First-principles data

Nb2O5 [C2], electrons by r2SCAN + spin-orbit coupling -> thermoelectric power at 900 K and a carrier density of 1e+18 cm⁻³ -749 uV/K, thermoelectric power at 900 K and a carrier density of 1e+19 cm⁻³ -551 uV/K, thermoelectric power at 900 K and a carrier density of 1e+20 cm⁻³ -355 uV/K, thermoelectric power at 900 K and a carrier density of 1e+21 cm⁻³ -176 uV/K
YN(100) with a RhSi(100) overlayer by r2SCAN+rVV10 -> shortest distance across the interface 1.89 Å, interface dipole (ID) 1.93 eV
L12-ordered Pt₃Co by revPBE -> elastic stiffness constant C33 305 GPa, elastic stiffness constant C44 105 GPa, elastic stiffness constant C66 105 GPa; vs experimental value: C44 = 102 GPa (L12 ordered (Cu3Au type), single crystal, 300 K, inelastic neutron scattering)
Pt₃Ge₂ [#62] by DFT-r2SCAN -> formation enthalpy -0.44 eV atom⁻¹
GaGeAsS [#156] by HSE06 + spin-orbit coupling -> S_undoped(900 K) -173 uV/K
La8FeCo2 [C2/m] by DFT-r2SCAN -> electron occupation of the 3d subshell per cobalt atom 7.9, occupied Co 3d band centre relative to E_F -1.67 eV
SnPtSe [#29] by r2SCAN with HSE06 band edges -> p-type limit of E_F − E_V -0.40 eV, n-type pinning energy below the conduction band minimum -0.95 eV
InSr [#43] by r2SCAN+rVV10 -> average volume per atom 33.8 Å³/atom
BABF [#190], at 300 kelvin by DFT-r2SCAN -> size of cubic forces relative to harmonic forces in per cent for classical thermal motion 14, four-phonon share of heat-carrying phonon scattering in per cent 13, percentage contribution of tunneling to thermal conductivity 7
Hf2TiMoN2 [Amm2] by DFT-HSE06 -> near-Fermi-level density of states (DOS, window half-width ≈ 0.2 eV) 0.327 states/eV per atom
NiAs-type SnAu, (0001) in-plane biaxial strain of +2% by MVS -> calculated band gap 0.00 eV; vs experimental value: unstrained SnAu (B8_1, P63/mmc): band gap = 0 eV (a metal, no gap)
Y2ZnTe4 [Pnma] by r2SCAN+rVV10 -> ΔE(VB1–VB2) 0.00 eV
TcLu₆O₁₂ [#148] by DFT-HSE06 -> calculated band gap 1.55 eV
Fe₉HfLa₂ [#166] by r2SCAN + spin-orbit coupling -> spin magnetization 1.25 T
UTl₂Cl₆ [#14] by r2SCAN+U shifted to the HSE06 gap -> refractive index at 589 nm for light polarized at 26° to a 1.84, refractive index (589 nm, 60° from c) 1.85, n_b(589 nm) 1.86
Ir₃MgSr₂Sb₄ [#115] by DFT-r2SCAN -> ρ_calc 9.07 g/cm^3
SnCaBa₂Se₂S₂ [#10] by DFT-HSE06 -> calculated band gap 2.22 eV
Mg₃Hg₂S₂Te₃ [#44] by DFT-r2SCAN -> hole effective mass (harmonic mean over directions) 0.319 mₑ
GaCuIrTi [#216] by DFT-r2SCAN -> PDOS(E_F) of titanium 3d orbitals per eV per atom of Ti 1.49, PDOS(E_F) of iridium 5d orbitals per eV per atom of Ir 0.58, PDOS(E_F) of copper 3d orbitals per eV per atom of Cu 0.36, PDOS(E_F) of gallium 4s orbitals per eV per atom of Ga 0.042, PDOS(E_F) of gallium 4p orbitals per eV per atom of Ga 0.54
In₂SrSe₄ [#70], indium-site magnesium, lattice site 32h, frac. coords 0.09 0.0 0.95, in the growth limit where the defect forms most readily by r2SCAN+rVV10 with HSE06 band edges (remark: further charges may be stable) -> formation energy for E_F in the middle of the band gap 0.37 eV
EuSbO2Cl [Cmcm] by DFT-r2SCAN -> distance to the convex hull 8 meV atom⁻¹, crystal binding energy relative to isolated atoms 4.61 eV atom⁻¹, ρ_calc 6.16 g/cm^3, SOC-corrected formation energy -2.263 eV atom⁻¹
Al₆InP₇ [#160], [11-20] axis strained uniaxially by -2% by DFT-PBEsol -> hole effective mass (harmonic mean over directions) 0.381 mₑ, E_strain 3.192 meV atom⁻¹, longitudinal stress in uniaxial tension (+) or compression (−) -2.418 GPa
manganese mononitride [#139] by DFT-r2SCAN -> ρ_calc 5.17 g/cm^3, crystal binding energy relative to isolated atoms 4.41 eV atom⁻¹, DOS(E_F) 0.332 per eV per atom
AlMgTlI₂Br₄ [#5] by DFT-PBEsol -> incompressibility 19 GPa